Simulation summary

compound	symmetry	case	theory	result	experiment
Zr3Ir2Cu	Cmmm	-3% uniaxial strain along [001]	r2SCAN	length of lattice vector a 4.642 angstrom; b-axis lattice constant 13.97 angstrom; cell length c 3.250 angstrom; mass density 11.37 g/cm³; average nearest-neighbour interatomic distance 2.825 angstrom; minimum first-shell coordination distance d_min of Cu 2.816 angstrom	-
Ba2CdO6Zn3	C2	-	HSE06	length of lattice vector a 5.637 angstrom; b-axis lattice constant 10.81 angstrom; cell length c 5.656 angstrom; mass density 6.699 g/cm³; average nearest-neighbour interatomic distance 2.146 angstrom; β (conventional cell) 102.4 deg	-
B19 TiPd	Pmma	-0.5% uniaxial strain along [001]	r2SCAN	length of lattice vector a 4.572 angstrom; b-axis lattice constant 2.780 angstrom; cell length c 4.850 angstrom; mass density 8.312 g/cm³; average nearest-neighbour interatomic distance 2.726 angstrom; minimum first-shell coordination distance d_min of Ti 2.726 angstrom	TiPd (Pmma): a = 4.55 Å (powder, X-ray diffraction, on the paper's own axes)
BaAl2O4 (barium aluminate)	P6_322	-1.2% uniaxial strain along [0001]	HSE06	length of lattice vector a 5.224 angstrom; cell length c 8.781 angstrom; mass density 4.086 g/cm³; average nearest-neighbour interatomic distance 1.902 angstrom; minimum first-shell coordination distance d_min of Ba 2.872 angstrom; longest Ba–X distance (X = first-shell neighbor) 3.016 angstrom	unstrained BaAl2O4 (P63): density 3.99 g/cm³; unstrained BaAl2O4 (P6322): a = 5.224, c = 8.777 Å (diffraction)
FeB-type YPt	Pnma	-	PBE0	length of lattice vector a 6.997 angstrom; b-axis lattice constant 4.538 angstrom; cell length c 5.562 angstrom	-
weberite-type Ag2O7Te2	-	-	r2SCAN	length of lattice vector a 7.300 angstrom; b-axis lattice constant 10.23 angstrom; cell length c 7.577 angstrom	a = 7.266, b = 10.143, c = 7.602 Å (on the paper's own axes)
MoSiGe	P3212	at 9 GPa	HSE06	length of lattice vector a 4.608 angstrom; cell length c 6.581 angstrom; mass density 8.097 g/cm³; average nearest-neighbour interatomic distance 2.560 angstrom; minimum first-shell coordination distance d_min of Si 2.559 angstrom; longest Si–X distance (X = first-shell neighbor) 2.673 angstrom	-
GaGe10Si6Sn7	P1	middle pair	r2SCAN	length of lattice vector a 10.70 angstrom; b-axis lattice constant 10.70 angstrom; cell length c 10.98 angstrom; minimum distance between the two gallium atoms 4.082 angstrom	-